Computed values

- AgPd₂Mg (space group C2/m, monoclinic): r2SCAN cell volume per atom 15.8 Å³ per atom
- ZnWHf₂ (space group P4/mmm, tetragonal): r2SCAN cell volume per atom 18.3 Å³ per atom
- WCoCa₂O₆ (space group R3, rhombohedral): r2SCAN+U cell volume per atom 11.8 Å³ per atom [expt.: WCoCa2O6 (P21/c): volume = 11.67 Å³/atom (diffraction)]
- ScMg4 (space group I4/m): r2SCAN cell volume per atom 23.0 Å³ per atom
- Al₂Sc₃N₂ (space group R3̄m, rhombohedral): r2SCAN cell volume per atom 15.0 Å³ per atom
- ThAg₂K₂S₄ (space group C2/m, monoclinic): r2SCAN+rVV10 cell volume per atom 24.7 Å³ per atom
- Ir₅Ge₇ (space group I4mm, tetragonal): r2SCAN cell volume per atom 16.5 Å³ per atom
- Cd₂SiTe₄ (space group I4̄2m, tetragonal): mBEEF cell volume per atom 35.8 Å³ per atom
- IrLa₄Te₃ (space group Cmmm, orthorhombic): r2SCAN+rVV10 cell volume per atom 32.5 Å³ per atom
- gupeiite (Fe₃Si), +1.2% [001] uniaxial strain: HSE06 (remark: doubtful) cell volume per atom 11.6 Å³ per atom [expt.: unstrained Fe3Si (Fm-3m): volume = 11.34 Å³/atom (diffraction)]
- Pb₃S₂Te (space group C2/m, monoclinic): PBEsol cell volume per atom 28.2 Å³ per atom
- ZnAuPt₂Ba₄ (space group P6̄m2, hexagonal), (112̄0)-plane biaxial strain: +0.8%: WC cell volume per atom 36.0 Å³ per atom
- Mg₂NiRh (space group P4/mmm, tetragonal): HSE06 cell volume per atom 14.2 Å³ per atom
- PtPdSe₂O₆ (space group P1̄, triclinic), -3% [001] uniaxial strain: rev-vdW-DF2 cell volume per atom 15.2 Å³ per atom
- Ta2BSb (space group P63/mmc): r2SCAN cell volume per atom 16.3 Å³ per atom
- USr₂Rb₂S₆ (space group C2/m, monoclinic): r2SCAN+rVV10 cell volume per atom 31.4 Å³ per atom